First-principles data

Task: estimate the r2SCAN + SOC result for electrons in Ta2Mo2O11 (space group R-3m).
Answer: highest power factor over relaxation time (300 K) 3.9 ×10¹⁰ W/(m K² s), highest power factor over relaxation time (600 K) 12 ×10¹⁰ W/(m K² s) and highest power factor over relaxation time (900 K) 23 ×10¹⁰ W/(m K² s)

Task: estimate the r²SCAN result for AgZn4In (space group F-43m).
Answer: absorption of a small sphere in water (400 to 700 nm) 5.7 μm²/μm³ and absorption of a small sphere in water (700 to 1350 nm) 1.4 μm²/μm³

Q: What does r²SCAN give for the C-Ge pair (C_O–Ge_Zr) in m-zirconia?
A: The lowest energy found relative to the nearest pair (charge -2, 4.63 Å apart) is 1.19 eV and the lowest energy found relative to the nearest pair (charge -2, 4.94 Å apart) is 1.32 eV.

Task: estimate the r2SCAN+rVV10 result for body-centered cubic Ta (100) grown on cubic CaO (100) (remark: this method failed a lab check: work of separation).
Answer: work of separation 2.51 J/m²

Task: estimate the r²SCAN result for the (010) AgAlSeS surface (space group Cc) (outermost layer S, subsurface Al, from the bulk band edges).
Answer: surface electron affinity 4.06 eV

Task: estimate the HSE result for Zn(NH3)2(NH2)Br (space group P21/c).
Answer: calculated least direct gap 5.16 eV and calculated band gap with spin-orbit coupling 5.13 eV

Q: What does r²SCAN give for Sc5Ga (space group Cmmm)?
A: The Curie Weiss temperature is 110 K.

Q: What does HSE give for NaYMnBr6 (space group P-31c)?
A: The sizes of the largest moments within atomic spheres (Mn) is 4.57 μB.

Q: What does the study of a defect (r2SCAN+rVV10, against HSE06's band edges) give for an As atom occupying a Se lattice site (As_Se) in Nd5AgSe8 (space group I-4)?
A: The defect's formation energy in mid-gap, under the growth that favours it is 1.47 eV.

Q: What does r²SCAN give for Sc2TaN3 (space group Pnma)?
A: The daylight through a 10 nm film is 76 %, the width of hyperbolic range is 0.00 eV and the mean interband ε2 from 800 to 2500 nm is 20.

Q: What does r2SCAN with HSE06 band edges give for a vacant N site (Va_N) in MoN2 (molybdenum dinitride) (space group P63/mmc)?
A: The zero phonon line (electron capture at charge 0) is 0.92 eV, the relaxation energy (electron capture at charge 0) is 0.09 eV, the mean phonon energy (electron capture at charge 0) is 54 meV, the lower bound on the Huang Rhys factor (electron capture at charge 0) is 1.6, the classical barrier to nonradiative capture (electron capture at charge 0) is 2.06 eV and the emission peak if radiative (electron capture at charge 0) is 0.84 eV.

Task: estimate the r²SCAN result for MgPdTe (space group F-43m).
Answer: energy of formation -0.74 eV/atom

Task: estimate the r²SCAN result for Zr5Re24 (space group I-43m).
Answer: plasma frequency 1.77 eV, rms Fermi velocity 1.55 ×10⁵ m/s and resistivity times mean free path 26.2 ×10⁻¹⁶ Ω m²

Q: What does r2SCAN shifted to the HSE06 gap + SOC give for KTl3Br4 (space group Cmmm)?
A: The refractive index at 589 nm (along a) is 2.23, the refractive index at 589 nm (along b) is 2.22 and the refractive index at 589 nm (along c) is 2.22.

Task: estimate the GFN1-xTB (tight binding) result for NiCu8 (space group I4/mmm).
Answer: shear modulus (Hill average) 18.86 GPa, Young's modulus (Hill average) 52.14 GPa, elastic constant C11 107.0 GPa, elastic constant C12 51.44 GPa, elastic constant C13 64.61 GPa and elastic constant C33 90.38 GPa

Task: estimate the r2SCAN+U result for CaCoTeO6 (space group C2).
Answer: shear modulus 60.4 GPa, Young's modulus 155 GPa, Poisson ratio 0.28, density 4.87 g/cm³, hydrostatic bulk modulus 108 GPa and universal anisotropy index 0.83

Q: What does r²SCAN give for ScFe6Ga6 (space group Immm)?
A: The field gradient Vzz (Sc) is -1.46 ×10²¹ V/m², the field gradient's asymmetry (Sc) is 0.33, the quadrupole coupling size (Sc) is 7.75 MHz and the highest NQR line (Sc) is 1.64 MHz.

Task: estimate the rVV10 result for TaGaSeCl4 (space group C2) (uniaxial strain ε = -2% along [100]).
Answer: volume 26.7 Å³/atom

Task: estimate the r2SCAN+rVV10 result for the (001) stannite-type Cu2HgGeTe4 surface (outermost layer a half layer of Cu, subsurface 2 Te).
Answer: outer atoms move out from slab middle (Cu) -1.23 Å

Q: What does r²SCAN give for ZnSc2F8 (space group C2/m)?
A: The highest polar longitudinal frequency is 705 cm-1.

Q: What does HSEsol give for CsGeI3 (cesium germanium iodide) (space group R3m)?
A: The volume is 41.5 Å³/atom.
As measured, it has a volume of 42.79 Å³/atom (293 K, diffraction).

Q: What does GGA-PBEsol give for Sr3PtAl2InGe2 (space group Amm2)?
A: The energy of formation is -0.62 eV/atom.

Q: What does r2SCAN+rVV10 give for CsKTiSe3 (space group C2/m)?
A: The hole mass (at 5° from the normal to the bc plane) is 2.0 m_e, the hole mass (at 5° from c) is 4.0 m_e and the hole mass (along b) is 18 m_e.

Task: estimate the HSE result for a Zn atom occupying a Ga lattice site (Zn_Ga) (site 3 of 5) in Ga5AlAs3Sb3 (space group Pm) (sublattice concentration 1/10).
Answer: calculated gap between filled and empty levels 0.000 eV

Q: What does r2SCAN+rVV10 give for P63/mmc NiSb(10-10) on P63/mmc Ho(0001)?
A: The work of separation is 2.79 J/m², the shortest distance across is 2.89 Å and the contact potential is 1.37 eV.

Task: estimate the r2SCAN+U result for MgNiCo2O6 (space group P-1).
Answer: mean electron mass 9.50 m_e

Q: What does r²SCAN give for Zr2Ni2Zn3 (space group C2/m) (remark: metallic, and in good metals electrons carry most of the heat)?
A: The bulk over shear modulus is 2.38, the longitudinal sound speed is 5.24 km/s, the transverse sound speed is 2.72 km/s, the mean sound speed is 3.05 km/s, the Debye temperature is 366 K and the minimum lattice thermal conductivity is 0.97 W/(m K).

Q: What does r2SCAN shifted to the HSE06 gap give for Cs2Pd(CO3)2 (space group C2/m)?
A: The refractive index at long wavelengths is 1.70, the electronic permittivity is 2.87, the refractive index at 589 nm is 1.73, the birefringence at long wavelengths is 0.185, the birefringence at 589 nm is 0.212 and the Abbe number is 28.

Q: What does HSE06@PBE give for orthorhombic KCNS?
A: The calculated widest gap near the Fermi level is 5.237 eV and the calculated gap between filled and empty levels is 5.237 eV.

Task: estimate the r²SCAN result for Ba2Pd2Sn (space group Fdd2) (remark: metallic, and in good metals electrons carry most of the heat).
Answer: bulk over shear modulus 2.66, longitudinal sound speed 3.03 km/s, transverse sound speed 1.51 km/s, mean sound speed 1.70 km/s, Debye temperature 165 K and minimum lattice thermal conductivity 0.36 W/(m K)

Task: estimate the PBE0 result for a germanium–oxygen divacancy (Va_Ge–Va_O) in alpha-quartz germanium dioxide (remark: the host may rearrange around v_Ge–v_O(0); v_Ge–v_O(0) may not be converged; v_Ge–v_O can rearrange into a lower defect; v_Ge can rearrange into a lower defect).
Answer: binding energy (positive if they attract) (v_Ge(0) + v_O(0) → v_Ge–v_O(0)) 3.81 eV

Task: estimate the HSE result for Au6LiAgZn4 (space group I4/mmm) (remark: doubtful: it includes the strain energy of another functional's geometry).
Answer: energy of formation -0.27 eV/atom